| compound | space group | measured | method | remark | result |
|---|---|---|---|---|---|
| monoclinic NpRb3F7 | Cm | - | r2SCAN+U | - | E above hull 3 meV atom⁻¹; density ρ 4.41 g cm⁻³ |
| tetragonal NbCs2Br2Cl4 | I4/mmm | - | r2SCAN+rVV10 | - | E above hull 0.0 meV atom⁻¹; energy of cohesion 3.74 eV per atom; density ρ 3.89 g cm⁻³ |
| triclinic potassium gadolinium double molybdate | - | - | r²SCAN | - | E above hull 0.0 meV atom⁻¹; energy of cohesion 5.85 eV per atom; density ρ 4.95 g cm⁻³ |
| tetragonal Sr2BrClF2 | P4mm | - | r²SCAN | - | E above hull 6 meV atom⁻¹; energy of cohesion 4.82 eV per atom; density ρ 4.34 g cm⁻³ |
| triclinic C24H28B2N4Ni | P-1 | - | r2SCAN+rVV10 | - | E above hull 212 meV atom⁻¹; energy of cohesion 4.92 eV per atom; density ρ 1.42 g cm⁻³ |
| triclinic Li2Mg2MnFeP4O16 | P1 | - | r2SCAN+U | - | E above hull 10 meV atom⁻¹; density ρ 3.29 g cm⁻³ |
| monoclinic Np2Ag3LiS6 | C2/m | - | r²SCAN | - | E above hull 42 meV atom⁻¹; energy of cohesion 4.19 eV per atom; density ρ 6.60 g cm⁻³; DFT+SOC formation energy -1.100 eV per atom |
| Sr12Mn6O23 | P-1 | - | r2SCAN+U | - | E above hull 6 meV atom⁻¹; density ρ 5.34 g cm⁻³ |
| monoclinic BaPuAs2O8 | C2/m | - | r²SCAN | - | E above hull 20 meV atom⁻¹; energy of cohesion 5.12 eV per atom; density ρ 5.52 g cm⁻³; DFT+SOC formation energy -2.324 eV per atom |
| monoclinic K3TeF7 | Cm | - | r²SCAN | - | E above hull 31 meV atom⁻¹; energy of cohesion 3.68 eV per atom; density ρ 3.05 g cm⁻³; DFT+SOC formation energy -2.673 eV per atom |
| monoclinic C10H12Se4 | P21/c | - | r2SCAN+rVV10 | - | E above hull 331 meV atom⁻¹; energy of cohesion 4.28 eV per atom; density ρ 2.44 g cm⁻³ |
| BaUO4 | Pbcm | density = 7.56 g/cm³ (orthorhombic, 298 K), formation enthalpy = -1994 kJ/mol (compiled experimental value) | r²SCAN | - | E above hull 0.0 meV atom⁻¹; energy of cohesion 6.59 eV per atom; density ρ 7.49 g cm⁻³; DFT+SOC formation energy -3.482 eV per atom |
| protoenstatite (magnesium metasilicate) | - | density = 3.1 g/cm³ (protoenstatite, theoretical (X-ray) density) | r²SCAN | - | E above hull 6 meV atom⁻¹; energy of cohesion 6.04 eV per atom; density ρ 3.10 g cm⁻³ |
| trigonal RbK2TbP2O8 | P-3m1 | - | r²SCAN | 4f levels left out | E above hull 7 meV atom⁻¹; density ρ 3.95 g cm⁻³ |
| AgPbBiF6 | P-31c | - | r²SCAN | - | E above hull 102 meV atom⁻¹; energy of cohesion 3.66 eV per atom; density ρ 6.36 g cm⁻³; DFT+SOC formation energy -2.077 eV per atom |
| monoclinic SnAcRbSe3 | P21/m | - | r2SCAN+rVV10 | - | E above hull 61 meV atom⁻¹; energy of cohesion 4.20 eV per atom; density ρ 5.05 g cm⁻³; DFT+SOC formation energy -1.489 eV per atom |